Simulation summary

Formula; Space group; System; lab value; Functional; Remark; Result
ordered ZnGa0.5Al4.5; No. 123; -; -; r2SCAN meta-GGA; -; "volume-normalized absorption cross section of a small nanosphere in water (400–700 nm) 3.0 μm²/μm³; volume-normalized absorption cross section of a small nanosphere in water (700–1350 nm) 1.1 μm²/μm³"
AgGaS2; No. 156; -; AgGaS2 (I-42d): volume 21.30 Å³/atom (diffraction); PET-OMat-S (machine-learned potential); -; volume per atom 19 Å3/atom
Th2O(AsO3)(AsO4); No. 8; -; -; r2SCAN meta-GGA; -; "As–O nearest-neighbor distance 1.67 Å; Th–O nearest-neighbor distance 2.12 Å"
Ba2ScInTe5; No. 36; -; -; r²SCAN+rVV10 shifted to the HSE06 gap; -; "n (E ∥ a, λ = 589 nm) 3.60; real part of the refractive index for E ∥ b at 589 nm 3.14; index of refraction along c at a wavelength of 589 nm 3.41"
TiVInC; No. 187; -; -; r2SCAN meta-GGA; -; ρλ product along the least favorable axis 57.0 ×10⁻¹⁶ Ω m²
LaPt3Au2; No. 191; -; -; r2SCAN meta-GGA; -; "EFG Vzz (La) 9.64 ×10²¹ V/m²; EFG asymmetry (La) 0.00; size of the La NMR quadrupolar coupling CQ 48.0 MHz; highest NQR transition frequency for La 10.3 MHz"
Ba2Pt4Ga3Sb; No. 21; zinc incorporated on the platinum sublattice (Zn_Pt) (site 1 of 3), 1 in 12; -; r2SCAN meta-GGA; -; substitution energy 1.2 eV
Na2DyReO6; P21/c; -; -; HSE06 hybrid DFT; 4f levels left out; calculated Eg (direct) 3.20 eV
apatite-type Sr5V3O12Br; -; at 300 K; -; r2SCAN meta-GGA; -; "a-axis lattice thermal conductivity 0.89 W/mK; lattice thermal conductivity along the b axis 0.89 W/mK"
SrCaIrPtSn4; No. 38; -; -; HISS; -; density of states within about 0.2 eV of the Fermi energy 0.284 states/eV per atom
NiCu3; No. 47; -; -; r2SCAN meta-GGA; -; "average volume of nickel atoms by Bader partitioning 11.3 Å^3; average volume of copper atoms by Bader partitioning 11.1 Å^3"
Ba4BiSbO8; Cmmm; -; -; HSE06 hybrid DFT; -; calculated electronic band gap 2.7 eV
BiCuMo2O8; No. 1; electrons in the conduction band; -; r²SCAN + SOC; The undoped crystal's own electrons and holes change the coefficient by 10 μV/K or more up to 10¹⁸ per cm³ at 600 K and up to 10¹⁹ at 900 K, and the second set's often at heavier doping and lower temperature too. Those values hang on the gap, and on giving electrons and holes the same relaxation time. r2SCAN usually makes a gap too narrow. HSE06 gives these bands a gap of 1.65 eV; "thermoelectric power at 600 K and a carrier density of 1e+18 cm⁻³ -738 μV K⁻¹; thermoelectric power at 600 K and a carrier density of 1e+19 cm⁻³ -557 μV K⁻¹; thermoelectric power at 600 K and a carrier density of 1e+20 cm⁻³ -360 μV K⁻¹; thermoelectric power at 600 K and a carrier density of 1e+21 cm⁻³ -173 μV K⁻¹"
RaZnAm2O5; I4/mcm; -; -; r2SCAN meta-GGA; -; volume magnetization μ0M 1.05 T
Mg2NiN2; Fmmm; -; -; SevenNet-l3i5 (machine-learned potential); -; heat of formation -0.4 eV/atom
C3H10CdCl3N; No. 62; -; -; r²SCAN+rVV10; -; "energy above the convex hull 73 meV atom⁻¹; cohesion energy 3.65 eV/atom; density 2.24 g/cm3"